Simulation summary

crystal; symmetry; case; method; remark; result; experiment
AgBiSnSeS2; P3m1; -; r²SCAN+rVV10; -; E_form -0.4 eV per atom; -
C4H4S2; #4; -; LDA; -; cell volume per atom 12 Å^3/atom; -
Mn2C; Pnnm; -; r²SCAN; -; E_form -0.1 eV per atom; -
Pt3Ga intermetallic; #140; -; r²SCAN; -; cell volume per atom 15 Å^3/atom; Pt3Ga (P4/mbm): volume = 14.76 Å³/atom (diffraction)
Hf4N5; I4/m; -; r²SCAN; -; "density of states at the Fermi level with spin-orbit coupling 0.16 per eV per atom; cohesive energy with SOC 7.19 eV per atom"; -
TlCdAsCl6; #149; -; HSE06; -; "theoretical min. direct gap 3.92 eV; theoretical Eg^SOC 3.51 eV; theoretical spin-orbit-corrected direct band-gap energy 3.84 eV"; -
La2RhCu intermetallic; #38; -; r²SCAN; -; bulk modulus B0 67 GPa; -
calcite-type MnCO3; -; -; r²SCAN; -; cell volume per atom 10 Å^3/atom; volume = 10.28 Å³/atom (diffraction)
silver bismuth neptunium sulfide Ag3Bi3NpS8; #166; -; r²SCAN; -; "energy above the convex hull 8 meV atom⁻¹; cohesive energy of the solid 3.52 eV per atom; ρ 6.80 g/cc"; -
rubidium silver fluoride Rb3Ag2F9; #164; -; r²SCAN shifted to the HSE06 gap; -; "n(0) 1.96; optical dielectric constant 3.83; RI at 589 nm 2.26; optical birefringence (λ → ∞) 0.029; birefringence Δn at 589 nm 0.076; constringence 2.8"; -
nickel rhodium silicide NiRhSi2; #99; -; r²SCAN; -; "unscreened plasma energy of the conduction electrons 4.72 eV; minimum Drude plasma frequency over polarization directions 4.50 eV; energy of the lowest plasmon mode 21.46 eV; interband absorption onset energy 0.52 eV; solar absorptance of an opaque sample 50 %; visible light transmission (VLT) through a 10 nm film 22 %"; -
inverse spinel NiFe2O4; #74; -; r²SCAN+U, Reuss's bound at 300 K; -; bulk modulus B0 191 GPa; NiFe2O4 (spinel, Fd-3m): bulk modulus = 182 GPa
Tl2MgUSe4; P2/m; -; r²SCAN+rVV10; -; "electron effective mass mn* (density of states) 2.6 m_e; effective density of states in the conduction band at 300 K 1.1e+20 cm⁻³; gap to the next-higher conduction band in the same spin channel 0.18 eV; hole effective mass 2.1 m_e; density of states effective mass of holes 3.1 m_e; valence-band effective DOS at 300 K 1.4e+20 cm⁻³"; -
ottemannite Sn2S3; -; Cl on the S site, site 4c at 0.28 0.25 0.71, in the growth that favours it most; r²SCAN+rVV10 with HSE06 band edges; further charges may be stable; "charge-state +1 formation energy (EF at the VB maximum) -0.17 eV; charge-state 0 formation energy (EF at the VB maximum) 0.82 eV; charge-state -1 formation energy (EF at the VB maximum) 1.75 eV"; -
rubidium lutetium chloride Rb3LuCl6; #148; -; SevenNet-0 (machine-learned potential); -; "stiffness matrix element C11 21.77 GPa; stiffness matrix element C12 13.74 GPa; stiffness matrix element C13 9.28 GPa; stiffness matrix element C33 24.16 GPa; stiffness matrix element C44 1.60 GPa"; -
yttrium zirconium nitride YZr2N3; #139; -; WC; -; density of electronic states g(E) within roughly 0.2 eV on either side of the Fermi level 0.265 states/eV per atom; -